Computed values

At the r²SCAN+U level, Gd$_{3}$CuO$_{6}$ (Cmc2$_{1}$, orthorhombic) (remark: the magnetic order is undecided) shows a largest atomic moment of 6.86 μB, a magnetisation of 1.61 T and a lead of parallel spins over the best other order of -25 meV per magnetic atom.
According to DFT-r2SCAN, Co$_{10}$OsB$_{3}$ (Fm$\bar{3}$m, cubic) has a largest atomic moment of 1.65 μB, a magnetisation of 1.10 T, a size of the spin polarisation at Fermi level of 11 % and a lead of parallel spins over the best other order of 73.8 meV per magnetic atom.
According to DFT-r2SCAN, Ti$_{5}$MoZn$_{4}$ (P4/mmm, tetragonal) has a largest atomic moment of 0.67 μB, a magnetisation of 0.00 T, a size of the spin polarisation at Fermi level of 0.00 % and a lead of parallel spins over the best other order of -14 meV per magnetic atom.
At the r²SCAN+U level, orthorhombic Pr$_{2}$NiO$_{4}$ (Cmce, orthorhombic) (remark: 4f moments left out) shows a largest atomic moment of 1.61 μB, a magnetisation of 0.00 T and a lead of parallel spins over the best other order of -122 meV per magnetic atom.
According to DFT-r2SCAN, Mg$_{4}$Co$_{5}$Ru$_{3}$ (P$\bar{6}$m2, hexagonal) has a largest atomic moment of 1.87 μB, a magnetisation of 0.58 T, a size of the spin polarisation at Fermi level of 43 % and a lead of parallel spins over the best other order of 8 meV per magnetic atom.
At the DFT-r2SCAN level, Ba$_{6}$Gd$_{2}$Os$_{3}$O$_{18}$ (C2/m, monoclinic) (remark: the magnetic order is undecided) shows a largest atomic moment of 6.82 μB, a magnetisation of 0.00 T and a size of the spin polarisation at Fermi level of 0.00 %.
According to DFT-r2SCAN, FeZn$_{3}$ (Pmmn, orthorhombic) has a largest atomic moment of 2.72 μB, a magnetisation of 0.00 T, a size of the spin polarisation at Fermi level of 0.00 % and a lead of parallel spins over the best other order of -49.4 meV per magnetic atom.
Experiment gives NiWO4 (P2/c) an ordered moment of 2.25 μB (for Ni, by neutron diffraction, on a single crystal). At the r²SCAN+U level, wolframite-type NiWO$_{4}$ shows a largest atomic moment of 1.70 μB, a magnetisation of 0.00 T and a lead of parallel spins over the best other order of -8 meV per magnetic atom.
When FeAs (Pnma) is measured, the ordered moment is 0.5 μB (orthorhombic MnP-type, powder, for Fe, 12 K, neutron diffraction). According to DFT-r2SCAN, MnP-type FeAs (Pnma, orthorhombic) has a largest atomic moment of 2.02 μB, a magnetisation of 0.00 T, a size of the spin polarisation at Fermi level of 0.00 % and a lead of parallel spins over the best other order of -148 meV per magnetic atom.
At the r²SCAN+rVV10 level, La2FeS4 (P-1) shows a largest atomic moment of 3.17 μB, a magnetisation of 0.00 T and a lead of parallel spins over the best other order of -25 meV per magnetic atom.
At the r²SCAN+rVV10 level, K$_{7}$Nb$_{4}$Se$_{12}$ (P$\bar{6}$2m, hexagonal) (remark: the magnetic order is undecided) shows a largest atomic moment of 0.64 μB, a magnetisation of 0.05 T, a size of the spin polarisation at Fermi level of 100 % and a lead of parallel spins over the best other order of 1 meV per magnetic atom.
As measured, FeRh6B3 (alloy, P63mc) has a saturation moment per atom of 0.36 μB (magnetisation measurement). At the DFT-r2SCAN level, FeRh6B3 (Cm) shows a largest atomic moment of 3.08 μB, a magnetisation of 0.50 T, a size of the spin polarisation at Fermi level of 28 % and a lead of parallel spins over the best other order of 36.7 meV per magnetic atom.